Computed values

1. RuO2 (P42/mnm), +1% uniaxial strain along [001]: DFT (PBEsol) strain averaged over the two transverse directions -0.362 %
2. RbLaS2 (R-3m): DFT-LDA average volume per atom 28.7 Å³ per atom [lab value: volume = 30.54 Å³/atom (293 K, diffraction)]
3. ScAu2Mg (Fm-3m): DFT-LDA average volume per atom 17.4 Å³ per atom
4. tetragonal GaAl₃N₄ (I4̄2m, #121), -3% biaxial strain parallel to (100): DFT (PBEsol) cell parameter along the c axis 8.546 Å, ρ_calc 4.136 g/cm3, mean nearest-neighbor separation 1.882 Å, minimum distance from N to its nearest neighbors 1.873 Å, longest N–neighbour distance in the first coordination sphere 1.935 Å, lattice strain Δd/d_0 of the (100) planes 3.081 %